hexagonal YKO2 in P63/mmc, hexagonal, at 10 GPa by HSE06 => calculated smallest valence-to-conduction band gap at the same k-point 6.003 eV, VRH shear modulus G 66.39 GPa, isotropic Young's modulus in the Voigt–Reuss–Hill (VRH) scheme 170.3 GPa, elastic stiffness constant C11 256.9 GPa, elastic stiffness constant C12 93.60 GPa, elastic stiffness constant C13 71.11 GPa
trigonal AlAsSiSe in P3m1, trigonal by optB88-vdW => calculated smallest valence-to-conduction band gap at the same k-point 1.215 eV
Al2BP3 in P3m1, at 4.5 GPa by r2SCAN => calculated smallest valence-to-conduction band gap at the same k-point 1.698 eV
alpha-Mg2C3, -3.6% biaxial strain in the (001) plane, other dimensions held by BEEF-vdW => calculated smallest valence-to-conduction band gap at the same k-point 3.043 eV
tetragonal TiGeO4 in I-4, tetragonal, +1.5% biaxial strain in the (001) plane, other dimensions held by HSE06 => calculated smallest valence-to-conduction band gap at the same k-point 6.331 eV
trigonal As in P-3m1, trigonal, 2D sheet, 1 layer by HSE06+D3(BJ) => calculated smallest valence-to-conduction band gap at the same k-point 2.848 eV; vs observed: bulk As (black arsenic, Cmce): band gap 0.3 eV (direct, bulk)
monoclinic Cu3Au2YO6 in C2/m, monoclinic by PBEsol => calculated smallest valence-to-conduction band gap at the same k-point 0.761 eV
scheelite WSrO4, -0.75% uniaxial strain along [110] by HSE06 => calculated smallest valence-to-conduction band gap at the same k-point 6.062 eV
tetragonal ZnHg2Be2S5 in I-4m2, tetragonal by DD-PBE0 => calculated smallest valence-to-conduction band gap at the same k-point 2.063 eV
Ag2SiSe3 in Cmc21 by PBEsol => calculated smallest valence-to-conduction band gap at the same k-point 0.670 eV
Heusler SnFe2Ti, +5.4% shear strain between [001] and [110] by HSE06 => calculated smallest valence-to-conduction band gap at the same k-point 1.393 eV, strain energy per atom 18.37 meV per atom, shear stress component 8.220 GPa
triclinic Mg6SO3Se2 in P1, triclinic by GW (G0W0 from HSE06) => calculated smallest valence-to-conduction band gap at the same k-point 3.913 eV
pyrite-type GeN2 in Pa-3, -3% uniaxial strain along [111], other dimensions held by HSE06 => calculated smallest valence-to-conduction band gap at the same k-point 4.962 eV, median energy of optical excitations 10.74 eV, strain energy per atom 17.05 meV per atom, σ_uniaxial (tensile > 0) -21.51 GPa
monoclinic Ga2SrBaF10 in C2, monoclinic by optB88-vdW => calculated smallest valence-to-conduction band gap at the same k-point 5.891 eV
Sb4Se4TeS in P2/m, -1.5% biaxial strain in the (001) plane, other dimensions held by r2SCAN => calculated smallest valence-to-conduction band gap at the same k-point 0.188 eV
tetragonal InSc3N4 in I4/mmm, tetragonal, at 1.5 GPa by PBEsol => calculated smallest valence-to-conduction band gap at the same k-point 0.625 eV
Mg4SeTe3 in I-42m, +0.8% biaxial strain in the (001) plane by evGW@r2SCAN => calculated smallest valence-to-conduction band gap at the same k-point 3.962 eV
Ge2H12B2N2 in P21/c by DD-PBE0 => calculated smallest valence-to-conduction band gap at the same k-point 6.521 eV
wurtzite ZnTe in P63mc, hexagonal, +3% uniaxial strain along [0001] by HSE06 => calculated smallest valence-to-conduction band gap at the same k-point 2.040 eV; vs observed: ZnTe (P63mc): band gap 2.3 eV (nanostructure, micro-photoluminescence of single nanowires at room temperature)
half-Heusler SnRhTa, +4.5% biaxial strain in the (001) plane by r2SCAN => calculated smallest valence-to-conduction band gap at the same k-point 1.186 eV
Al2S3 in C2/m, -1% biaxial strain in the (001) plane by HSE06+D3(BJ) => calculated smallest valence-to-conduction band gap at the same k-point 3.279 eV, strain energy per atom 1.813 meV per atom, mean biaxial stress (tension positive) -1.360 GPa; vs observed: unstrained Al2S3 (α, P61): band gap 4.1 eV (300 K)
orthorhombic CdMg2S2Te in Cmc21, orthorhombic, +1.5% biaxial strain in the (001) plane by r2SCAN => calculated smallest valence-to-conduction band gap at the same k-point 2.717 eV
orthorhombic Ga5PSb4(100) slab in Imm2, orthorhombic, 4.2 Å film by sX-LDA => calculated smallest valence-to-conduction band gap at the same k-point 1.682 eV
hexagonal GaNaGe in P63/mmc, hexagonal by WC (remark: doubtful: the result may owe much to the strain of another method's geometry) => calculated smallest valence-to-conduction band gap at the same k-point 0.315 eV
CoBiO3 in Pm-3m by HSE06 => calculated smallest valence-to-conduction band gap at the same k-point 2.641 eV, maximum local spin moment 0.002 Bohr magnetons; vs observed: CoBiO3 (tetragonal, P4mm): ordered moment 3.24 μB (for Co)
monoclinic C2N4O4S3 in C2/c, monoclinic, at 1.5 GPa by GLLB-SC => calculated smallest valence-to-conduction band gap at the same k-point 2.595 eV
rhombohedral ZnNaSeH in R-3m, rhombohedral by TASK => calculated smallest valence-to-conduction band gap at the same k-point 3.917 eV
trigonal CdCa2I6 in P-31m, trigonal, 2D sheet, 1 layer by HSE06+D3 => calculated smallest valence-to-conduction band gap at the same k-point 4.058 eV
tetragonal MgBaO2 in P4/nmm, tetragonal by vdW-DF3-opt2 => calculated smallest valence-to-conduction band gap at the same k-point 2.824 eV
WMo2STe3Se2 in Cm, +3% biaxial strain in the (001) plane by RS-DDH => calculated smallest valence-to-conduction band gap at the same k-point 1.395 eV
Sc3InGaN5 in Imm2, -3% biaxial strain in the (001) plane by HSE06 => calculated smallest valence-to-conduction band gap at the same k-point 1.953 eV, strain energy per atom 32.02 meV per atom, mean biaxial stress (tension positive) -15.56 GPa
orthorhombic AlLaSe2 in Pmn21, orthorhombic by HSE06 => calculated smallest valence-to-conduction band gap at the same k-point 1.959 eV